DFT results

Task: estimate the LDA result for monoclinic Cd3S3SeZn (Pm).
Answer: average electron effective mass 0.11 m₀

Q: What does HSE06+SOC give for conduction-band electrons in tetragonal CsNaS (P4/nmm)?
A: The thermopower at 600 K for a doping level of 1e+18 cm⁻³ is -548 μV/K, the thermopower at 600 K for a doping level of 1e+19 cm⁻³ is -354 μV/K, the thermopower at 600 K for a doping level of 1e+20 cm⁻³ is -179 μV/K and the thermopower at 600 K for a doping level of 1e+21 cm⁻³ is -47 μV/K.

Q: What does MACE-MPA-0 (machine-learned potential) give for orthorhombic FeMn2Ni (Pmm2)?
A: The ΔHf is 0.02 eV per atom.

Q: What does r2SCAN give for Mn3Ni4Ga (I4/mmm)?
A: The ρ × λ (worst axis) is 14.0 ×10⁻¹⁶ Ω m² and the spin polarization of the current is 75 %.

Task: estimate the r2SCAN+rVV10 result for BaPdSnBi (Cmcm).
Answer: absolute value of eQV_zz/h at the palladium nucleus 25.5 MHz, highest zero-field quadrupole resonance frequency of the Pd nuclei 7.03 MHz, tin electric field gradient (Vzz) -12.3 ×10²¹ V/m², Sn quadrupolar asymmetry parameter ηQ 0.34, bismuth electric field gradient (Vzz) -72.8 ×10²¹ V/m² and Bi quadrupolar asymmetry parameter ηQ 0.25

Task: estimate the r2SCAN result for orthorhombic diniobium nitride (Nb2N) (Pnnm).
Answer: nearest-neighbour Nb–N distance 2.16 Å

Q: What does PET-MAD-S 1.6 (machine-learned potential) give for Cd5Mg2Se7 (R3m)?
A: The ΔHf is -0.96 eV per atom.

Q: What does r2SCAN give for B20 iron monosilicide?
A: The max. atomic-sphere spin moment ms is 1.50 μ_B and the energy of the most stable non-altermagnetic spin configuration with respect to the most stable altermagnetic one is -5.7 meV per magnetic atom.

Q: What does r2SCAN+rVV10 shifted to the HSE06 gap give for C10H11NO2S (P-1)?
A: The n∞ is 1.77, the electronic dielectric constant is 3.14, the real refractive index (589 nm) is 1.81, the long-wavelength Δn is 0.225, the double refraction for 589 nm light is 0.248 and the Vd is 26.

Task: estimate the r2SCAN result for monoclinic AlNbO8Sr4 (P21/c).
Answer: nearest-neighbour Al–O distance 1.75 Å, nearest-neighbour Nb–O distance 1.89 Å and nearest-neighbour Sr–O distance 2.38 Å

Task: estimate the DD-RSH-CAM result for carbon at the oxygen position in orthorhombic silver metasilicate (Ag2SiO3) (P212121) (site 4a at 0.2 0.65 0.71).
Answer: donor level (+/0) above Ev 0.78 eV, donor ionization energy (+/0) 2.37 eV, acceptor ionization energy (0/-) 2.43 eV and acceptor level (0/-) below Ec 0.72 eV

Q: What does HSE06 give for monoclinic scandium(III) sulfide (Sc2S3) (C2/c)?
A: The calculated lowest direct bandgap is 2.08 eV and the calculated band gap including spin-orbit coupling is 1.92 eV.
Experimentally, Sc2S3 (Fddd) has an optical gap of 2.53 eV (at an unstated temperature, by diffuse reflectance, on a powder) and a band gap of 2.8 eV.

Task: estimate the r2SCAN with HSE06 band edges result for Si on B's site in Mg3(BO3)F3 (P63/m) (in the growth that favours it most).
Answer: formation energy E_f of the defect with charge +1 for a Fermi level at the top of the valence band -2.12 eV, formation energy E_f of the defect with charge 0 for a Fermi level at the top of the valence band 1.95 eV and formation energy E_f of the defect with charge -1 for a Fermi level at the top of the valence band 6.63 eV

Task: estimate the PBEsol result for tetragonal BaMnO4Sr (I4mm).
Answer: B0 121 GPa

Q: What does r2SCAN give for hexagonal CuNbNi (P6/mmm)?
A: The ħω_p (intraband, unscreened) is 5.19 eV, the minimum unscreened plasma energy over polarizations is 4.88 eV, the lowest plasmon energy is 14.93 eV, the solar energy absorption of an opaque layer is 37 %, the visible light transmission (VLT) through a 10 nm film is 12 % and the hyperbolic spectral bandwidth Δ(ħω) is 0.00 eV.

Task: estimate the HSE06 result for triclinic C16H8Cl2N6NiO4 (P-1).
Answer: electronic dielectric constant 3.38, refr. index 1.84, optical birefringence 0.488, sub-gap reflectivity R 0.087 and electronic polarisability 39.3 Å³ per formula unit

Q: What does r2SCAN+rVV10 give for orthorhombic HfSbTe (Immm)?
A: The B0 is 85 GPa.

Q: What does r2SCAN give for tetragonal HfMgRh2 (P4/mmm)?
A: The ρ × λ (worst axis) is 40.8 ×10⁻¹⁶ Ω m².

Task: estimate the r2SCAN+rVV10 result for orthorhombic BeRbSb (Pnma).
Answer: net magnetic moment μ 0.00 μB per atom

Task: estimate the r2SCAN result for rhombohedral Co2CrTe6 (R3).
Answer: single-crystal elastic constant C11 87.3 GPa, single-crystal elastic constant C12 28.3 GPa, single-crystal elastic constant C13 46.4 GPa, single-crystal elastic constant C33 96.6 GPa and single-crystal elastic constant C44 24.4 GPa

Q: What does r2SCAN give for monoclinic Ba2O6RuTl (C2/m)?
A: The Ru 4d orbital occupancy per atom is 5.6, the Ru 4d-band center vs. VBM (occupied states) is -3.98 eV, the O 2p orbital occupancy per atom is 5.1 and the O 2p-band center vs. VBM (occupied states) is -2.42 eV.

Task: estimate the HSE06 result for CsAg5F8 (C2/m).
Answer: calculated energy gap for one spin direction 3.43 eV

Q: What does r2SCAN+rVV10 give for AlO(OH) (Pmn21)?
A: The volume per atom is 7.0 Å³ per atom.
In the lab, it shows a volume of 7.05 Å³/atom (diffraction).

Task: estimate the HSE06 result for triclinic C10H13BrO4S (P-1).
Answer: calculated lowest direct bandgap 4.79 eV and calculated band gap including spin-orbit coupling 4.71 eV